When AgMnSe₂ (space group P3m1) is calculated with r2SCAN + spin-orbit coupling, the spin magnetisation is 0.54 T. When Ni₉CuSn₂ (space group P4/mmm) is calculated with r2SCAN + spin-orbit coupling, the spin magnetisation is 0.24 T. We ran r2SCAN + spin-orbit coupling on CrMn₂Ni₉ (space group P4/mmm) and found that its spin magnetisation is 1.28 T. We ran r2SCAN + spin-orbit coupling on K₂LiMnAs₂ (space group Ibam) and found that its spin magnetisation is 0.31 T. When V₂Co₄Ni₃ (space group C2/m) is calculated with r2SCAN + spin-orbit coupling, the spin magnetisation is 0.62 T. When CrIrF₆ (space group R3̄) is calculated with r2SCAN + spin-orbit coupling, the spin magnetisation is 0.37 T. When Fe₈Ni₂Ge (space group C2/m) is calculated with r2SCAN + spin-orbit coupling, the spin magnetisation is 2.08 T. Measurements on HfFe2 (Fd-3m) find a saturation moment per atom of 1.12 μB (4.2 K, saturation magnetization). We ran r2SCAN + spin-orbit coupling on C36 Laves phase HfFe₂ and found that its spin magnetisation is 0.99 T. When Ti₃CrB₄ (space group Pm) is calculated with r2SCAN + spin-orbit coupling, the spin magnetisation is 0.08 T. When ZrNi₄Sn (space group F4̄3m) is calculated with r2SCAN + spin-orbit coupling, the spin magnetisation is 0.10 T. We ran r2SCAN + spin-orbit coupling on Ni₅Pt₂Ga₂ (space group C2/m) and found that its spin magnetisation is 0.22 T. When Ni₄Pd₂Pt (space group Cmmm) is calculated with r2SCAN + spin-orbit coupling, the spin magnetisation is 0.50 T. We ran r2SCAN + spin-orbit coupling on B2 VRu (space group Pm3̄m) and found that its spin magnetisation is 0.36 T. When Ni₂Cu (space group Cmcm) is calculated with r2SCAN + spin-orbit coupling, the spin magnetisation is 0.41 T. We ran r2SCAN + spin-orbit coupling on Fe₂Ni₈Pd (space group C2/m) and found that its spin magnetisation is 1.14 T. When YFeCo (space group Imma) is calculated with r2SCAN + spin-orbit coupling, the spin magnetisation is 0.74 T.